r²SCAN+rVV10 gives Cs₃Zn₄Sb₅O₁₈ (C2/m, #12) a rigidity modulus of 22 GPa and an elastic modulus (E) of 58.4 GPa. DFT-r2SCAN gives LiBa₂(BO₃)F₂ (P4̄2₁m, #113) a density of 4.99 g/cm³ and a cohesive energy of 5.70 eV per atom. r²SCAN+D4 predicts that metavanadic acid (Cc, #9) has a ferroelectric double-well depth of 92.5 meV/atom and a ferroelectric switching barrier of 92.5 meV/atom. r²SCAN+rVV10 gives Tl₂PdBr₆ (Fm3̄m, #225) a density of 6.31 g/cm³, a decomposition energy ΔEd (compound minus competing phases) of -41 meV/atom and a cohesive energy of 2.66 eV per atom. DFT-r2SCAN gives PaPtSn (P6̄2m, #189) a formation enthalpy of -0.76 eV per atom. r²SCAN's bands with HSE06's correction to the gap (with spin-orbit coupling) predicts that thulium oxysulfide (P3̄m1, #164) (remark: 4f levels left out) has a calculated band gap with SOC of 4.08 eV. Experiment gives AgIn5Se8 (P-42m) a volume of 27.86 Å³/atom (diffraction). r²SCAN+rVV10 gives AgIn₅Se₈ (P4̄2m, #111) a volume per atom of 28.2 Å³/atom. DFT-r2SCAN predicts that K₃Pd₄F₁₂ (P4/mmm, #123) has a maximum local magnetic moment of 1.17 Bohr magnetons, a saturation magnetisation μ_0M_s of 0.00 T and an energetic preference for ferromagnetism over the lowest-lying alternative ordering of -213 meV per magnetic atom. DFT-PBE gives SrInAl (Pnma, #62) a magnetic moment per atom of 0.00 μB/atom. DFT-r2SCAN gives Rb3Ag2F11 (I4/mmm) a formation enthalpy of -1.88 eV per atom. In the lab, BiSBr (Pnma) shows a density of 6.83 g/cm³ (298 K, X-ray). r²SCAN+rVV10 predicts that demicheleite-(Br) (bismuth sulfobromide) (Pnma, #62) has a density of 6.49 g/cm³, a decomposition energy ΔEd (compound minus competing phases) of -41 meV/atom and a cohesive energy of 3.02 eV per atom. When PbNb2O6 (phase not stated) is measured, the Young's modulus is 29 GPa (ceramic, poled). DFT-PBEsol gives lead metaniobate (P3̄1m, #162) a harmonic mean of the directional hole effective masses of 0.650 mₑ, an arithmetic mean of the Voigt and Reuss shear moduli of 43.02 GPa, a polycrystalline Young's modulus (Hill) of 113.2 GPa, a C11 of 232.1 GPa and a C12 of 125.7 GPa. DFT (LDA) gives NbTa₂C₃ (I4/mmm, #139) an average DOS within approximately ±0.2 eV of the Fermi level of 0.284 states/eV per atom. DFT-r2SCAN predicts that lanthanum nickel carbide (Cc, #9) has a ρph(300 K) along the best-conducting direction (r2SCAN) of 76.27 μΩ·cm, a maximum-to-minimum directional resistivity ratio from the r²SCAN functional of 2.04, a phonon contribution to the resistivity at 77 K (Ziman formula, r2SCAN meta-GGA) of 10.15 μΩ·cm, a temperature coefficient of the phonon-limited resistivity at room temperature in r2SCAN of 0.422 % per K, a τ_Drude (300 K, r2SCAN) of 8.7 fs and a ħω_p (r²SCAN) of 2.25 eV. r²SCAN+rVV10 gives ordered MnSe₀.₄S₀.₆ (C2, #5) a magnetic moment per atom of 0.00 μB/atom. Experimentally, Hg2P2Se6 (monoclinic, C2/c) has a density of 6.05 g/cm³ (directly measured, not X-ray). r²SCAN+rVV10 predicts that Hg₂P₂Se₆ (P3̄1c, #163) has a density of 6.18 g/cm³, a decomposition energy ΔEd (compound minus competing phases) of 16 meV/atom and a cohesive energy of 2.65 eV per atom. DFT-PBE predicts that the (110) surface of zinc-blende CuCl (F-43m) (17.3 Å film) (remark: doubtful: the cells may differ in a second way, such as a distortion that only some of them made, so their differences needn't come from the stated change) has a specific surface energy of -0.27 J m-2. DFT-r2SCAN gives CrTi₂Te₄ (C2/m, #12) an incompressibility of 52 GPa. the Bethe-Salpeter equation (on r²SCAN's bands) predicts that CsB(OH)₄ (P42₁2, #90) (gap: G0W0) has a BSE binding energy of the lowest singlet exciton of 1.090 eV, an energy separation from S1 to the first bright excitonic state of 521 meV, an energy difference ΔE between the first non-dark singlet state and the lowest singlet state of 0.000 meV, a first bright exciton's total oscillator strength of 1.42 per nm³, a lowest bright exciton oscillator strength for optimally polarised light of 2.1 per nm³ and an E(S1) − E(T1) of 170.7 meV. When YZn (Pm-3m) is measured, the Debye temperature is 307 K (from the elastic constants, on a single crystal). PET-OMAD-S (machine-learned potential) predicts that YZn (R-3m) has a Poisson's ratio (Hill) of 0.282, a polycrystalline longitudinal sound velocity of 4.122 km s⁻¹, an aggregate shear-wave velocity VS of 2.272 km s⁻¹ and a Debye temperature from elastic constants of 269.8 K. DFT-r2SCAN predicts that zinc aluminum selenide (Fd3̄m, #227) has a rigidity modulus of 39 GPa and an elastic modulus (E) of 100 GPa. DFT-HSE06 gives Li₅Sr₄Ta₇O₂₄ (R3, #146) a calculated minimum direct energy gap of 4.87 eV. When Mg2Sn (Fm-3m) is measured, the formation enthalpy is -78.4 kJ/mol. DFT-PBEsol predicts that antifluorite Mg2Sn (Fm-3m) has a formation enthalpy of -0.22 eV per atom. DFT-HSE06 predicts that Ag₂PdF₆ (P3̄m1, #164) has a calculated band gap of 2.73 eV.